PBEsol run on antifluorite Li2Se [Fm-3m], at 6 GPa finished: lowest zone-center optical phonon frequency (negative if imaginary) = 358.7 cm^-1, κl,avg (300 K) = 25.51 W/(m K), Tr(κL)/3 at room temperature with zero isotopic mass variance = 31.14 W/(m K)
PET-OMAD-S (machine-learned potential) run on La2Bi [I4/mmm, no. 139] finished: lowest zone-center optical phonon frequency (negative if imaginary) = 33.87 cm^-1
r²SCAN run on ordered Ta0.5Nb0.5Ru [P4/mmm, no. 123] finished: lowest zone-center optical phonon frequency (negative if imaginary) = 105.5 cm^-1
PET-MAD-S 1.6 (machine-learned potential) run on AlB2-type yttrium diboride finished: lowest zone-center optical phonon frequency (negative if imaginary) = 323.0 cm^-1
SevenNet-l3i5 (machine-learned potential) run on NbSiC2 [P63mc, no. 186] finished: lowest zone-center optical phonon frequency (negative if imaginary) = 64.47 cm^-1
PET-OMAD-S (machine-learned potential) run on Hf3MoN4 [P-6m2, no. 187] finished: lowest zone-center optical phonon frequency (negative if imaginary) = 84.77 cm^-1
PBEsol run on Cd2ZnS2Se [I-4m2, no. 119], under biaxial strain of +1% in the (001) plane finished: lowest zone-center optical phonon frequency (negative if imaginary) = 42.50 cm^-1
PBEsol run on Hf2AlNbN4 [I-4m2, no. 119] finished: lowest zone-center optical phonon frequency (negative if imaginary) = 139.5 cm^-1, e-ph resistivity at room temperature (I ∥ ab) = 19.26 μΩ cm, ρph(300 K) along c = 79.40 μΩ cm, EPC constant λ = 0.691, electronic mean free path at room temperature = 4.769 nm
PET-OMAD-S+D3(BJ) (machine-learned potential) run on wurtzite cadmium selenide [P63mc, no. 186], uniaxial strain ε = +1% along [0001] finished: lowest zone-center optical phonon frequency (negative if imaginary) = 29.09 cm^-1
PBEsol run on rhombohedral Al4C3 [R-3m], -1.6% biaxial strain in the (0001) plane finished: lowest zone-center optical phonon frequency (negative if imaginary) = 165.4 cm^-1, κl,avg (300 K) = 31.54 W/(m K), κL perpendicular to c at room temperature = 34.10 W/(m K), lattice thermal conductivity in the c direction at room temperature = 26.43 W/(m K), Tr(κL)/3 at room temperature with zero isotopic mass variance = 31.62 W/(m K)
PBEsol run on PdCu2Sn [P-6m2, no. 187] finished: lowest zone-center optical phonon frequency (negative if imaginary) = 82.50 cm^-1
PBE run on LiRhO2 [R-3m, no. 166], using the LiCoO2 cell parameters finished: lowest zone-center optical phonon frequency (negative if imaginary) = 331.2 cm^-1
PET-OMat-S (machine-learned potential) run on Ti2HfCN2 [I4/mmm, no. 139] finished: lowest zone-center optical phonon frequency (negative if imaginary) = 179.5 cm^-1
PET-MAD-S 1.6 (machine-learned potential) run on ZnGeN2 (zinc germanium nitride) [R-3m, no. 166] finished: lowest zone-center optical phonon frequency (negative if imaginary) = 98.80 cm^-1, κl,avg (300 K) = 5.793 W/(m K), κL perpendicular to c at room temperature = 6.539 W/(m K), lattice thermal conductivity in the c direction at room temperature = 4.302 W/(m K), Tr(κL)/3 at room temperature with zero isotopic mass variance = 5.867 W/(m K)
SevenNet-0 (machine-learned potential) run on Pb2SnZr3O9 [P-3m1] finished: lowest zone-center optical phonon frequency (negative if imaginary) = -162.9 cm^-1
EAM (force field) run on Pt3Pd2 [C2/m, no. 12] finished: lowest zone-center optical phonon frequency (negative if imaginary) = 102.0 cm^-1
PW91 run on InCu3O2 [R-3m, no. 166], under biaxial strain of +3.6% in the (0001) plane finished: lowest zone-center optical phonon frequency (negative if imaginary) = 68.22 cm^-1
PBEsol run on Al3PN2 [I-4m2, no. 119] finished: lowest zone-center optical phonon frequency (negative if imaginary) = 172.3 cm^-1
r²SCAN run on B32 LiGa finished: lowest zone-center optical phonon frequency (negative if imaginary) = 179.7 cm^-1
PBEsol run on YNiSb [F-43m], at 2 GPa finished: lowest zone-center optical phonon frequency (negative if imaginary) = 179.7 cm^-1, κl,avg (300 K) = 10.68 W/(m K), Tr(κL)/3 at room temperature with zero isotopic mass variance = 10.99 W/(m K) [expt.: YNiSb (F-43m) at ambient pressure: thermal conductivity 2.3 W/(m K) (300 K, lattice part)]
PBEsol run on InGaNSb [R3m, no. 160] finished: lowest zone-center optical phonon frequency (negative if imaginary) = 57.36 cm^-1
PBEsol run on TiMo5Pt2 [P-4m2] finished: lowest zone-center optical phonon frequency (negative if imaginary) = 91.99 cm^-1
vdW-DF-C09 run on HfPtSi [F-43m, no. 216] finished: lowest zone-center optical phonon frequency (negative if imaginary) = 186.7 cm^-1
PBE run on Cu2AsF [P-4m2, no. 115] finished: lowest zone-center optical phonon frequency (negative if imaginary) = 28.78 cm^-1
PBEsol run on ordered In0.5Ga0.5Sb [P3m1, no. 156] finished: lowest zone-center optical phonon frequency (negative if imaginary) = 31.24 cm^-1
PBE run on 1T-palladium ditelluride, under biaxial strain of +2.4% in the (0001) plane finished: lowest zone-center optical phonon frequency (negative if imaginary) = 69.31 cm^-1
GFN1-xTB (tight binding) run on WC-type zirconium monosulfide finished: lowest zone-center optical phonon frequency (negative if imaginary) = 175.3 cm^-1
PBE run on TaS2 (tantalum(IV) sulfide), sheet, isotropic in-plane strain of +4% finished: lowest zone-center optical phonon frequency (negative if imaginary) = 188.2 cm^-1
SevenNet-0 (machine-learned potential) run on Zr3MoN4 [P-6m2, no. 187] finished: lowest zone-center optical phonon frequency (negative if imaginary) = 79.66 cm^-1
PET-OMat-S (machine-learned potential) run on ordered CoNiGe0.5Si1.5 [Pm, no. 6] finished: lowest zone-center optical phonon frequency (negative if imaginary) = 137.1 cm^-1
CHGNet 0.3.0 (machine-learned potential) run on nickeline (NiAs) [P63/mmc], -0.75% uniaxial strain along [0001] finished: lowest zone-center optical phonon frequency (negative if imaginary) = 67.43 cm^-1
PET-OMat-S (machine-learned potential) run on CoCuGa2 [Fm-3m, no. 225], using the CoCuAl2 cell parameters finished: lowest zone-center optical phonon frequency (negative if imaginary) = 137.5 cm^-1